Simulation summary

Task: estimate the HSE06 result for MoSeS (P-3m1, no. 164).
Answer: calculated least direct gap 1.99 eV

Q: What does PBEsol give for body-centered cubic Na (biaxially strained by -0.5% in the (110) plane)?
A: The density is 1.056 g/cm³ and the strain normal to the (110) plane is 0.580 %.
Measurements on unstrained Na (β, bcc, Im-3m) find a density of 0.97 g/cm³ (293 K).

Task: estimate the r²SCAN result for Ba2N (R-3m, no. 166).
Answer: density 4.49 g/cm³, cohesive energy 3.54 eV/atom and states at Fermi level 0.59 per eV per atom

Task: estimate the r²SCAN+rVV10 result for RbAuCl2 (C2/m, no. 12).
Answer: density 4.93 g/cm³, energy above competing phases 76 meV/atom and cohesive energy 3.07 eV/atom

Task: estimate the PBEsol result for SrNb3O6 (R32).
Answer: density 5.54 g/cm³ and states at Fermi level 0.23 per eV per atom

Task: estimate the PBEsol result for Rb2PdC2 (P-3m1, no. 164).
Answer: volume 25.8 Å³ per atom
Measurements on it find a volume of 26.30 Å³/atom (diffraction).

Q: What does r²SCAN+U give for V2O5 (Fdd2)?
A: The volume is 18.2 Å³ per atom.
In experiments on V2O5 (Pmmn), the volume is 12.80 Å³/atom (292 K, diffraction).

Q: What does LDA give for beta-MgPd3 (Pm-3m, no. 221)?
A: The lowest optical phonon at the zone centre (negative if imaginary) is 143.7 cm⁻¹.

Q: What does PBE give for TiRuAgAl (I-4m2, no. 119)?
A: The density of states within about 0.2 eV of the Fermi level is 0.692 states/eV per atom and the mean Fermi velocity is 3.313 10⁵ m/s.

Task: estimate the MS2 result for CdSnS2 (P-4m2, no. 115).
Answer: volume 29.3 Å³ per atom

Q: What does HSE06 give for wurtzite ZnSe (P63mc)?
A: The calculated least direct gap is 2.46 eV.
In experiments on ZnSe (P63mc), the band gap is 2.8 eV (wurtzite).

Task: estimate the PBE result for NdTeCl (P4/nmm).
Answer: energy of formation -1.84 eV per atom

Q: What does PET-OMAD-S (machine-learned potential) give for Heusler ZrNi2In (Fm-3m, no. 225)?
A: The volume is 15.1 Å³ per atom.

Q: What does optB88-vdW give for Sn3SiGe (Pm, no. 6) (remark: doubtful: it includes the strain energy of another functional's geometry)?
A: The energy of formation is 0.10 eV per atom.

Q: What does HSE06 with spin-orbit coupling give for beta-SnSe (Cmcm)?
A: The excess of the least direct gap over the band gap by HSE06 with spin-orbit coupling is 0.11 eV and the narrowing of HSE06's band gap by spin-orbit coupling is 0.03 eV.

Task: estimate the PET-OMAD-S+D3(BJ) (machine-learned potential) result for ZnBr2 (R-3m, no. 166).
Answer: volume 23.3 Å³ per atom
As measured, ZnBr2 (I41/acd) has a volume of 29.42 Å³/atom (diffraction).

Q: What does r²SCAN give for Li2EuSiS4 (I-42m)?
A: The density is 3.34 g/cm³, the energy above competing phases is -24 meV/atom and the cohesive energy is 4.28 eV/atom.

Q: What does evGW0 from PBE give for BaGaSnH (P-3m1, no. 164)?
A: The least direct gap by evGW0 is 0.53 eV.

Task: estimate the r²SCAN result for ThReSi3 (I4mm).
Answer: volume 18.4 Å³ per atom

Task: estimate the PBEsol with the coupling to phonons result for CaRu2P2 (I4/mmm, no. 139).
Answer: Sommerfeld coefficient γ 4.06 mJ/(mol K²)

Q: What does r²SCAN+rVV10, from the Fermi surface give for Sr2Cu6P5 (I4/mmm, no. 139)?
A: The mean plasma frequency is 3.11 eV.

Q: What does r²SCAN give for La3Pt4 (R-3, no. 148)?
A: The density is 12.17 g/cm³, the energy above competing phases is -4 meV/atom, the cohesive energy is 6.16 eV/atom and the states at Fermi level is 0.46 per eV per atom.

Task: estimate the PBE+D3(BJ) result for a 2D form of Bi2SSe2 (R-3m, no. 166) (number of layers: 1).
Answer: cleavage energy 0.39 J/m²

Q: What does an optimally tuned hybrid with spin-orbit coupling give for PbCl2 (Fm-3m, no. 225)?
A: The calculated band gap is 4.50 eV.
Experimentally, PbCl2 (orthorhombic, Pnma) has a band gap of 4.86 eV (5 K, from n=1 and n=2 excitons, assumed hydrogenic, exciton series).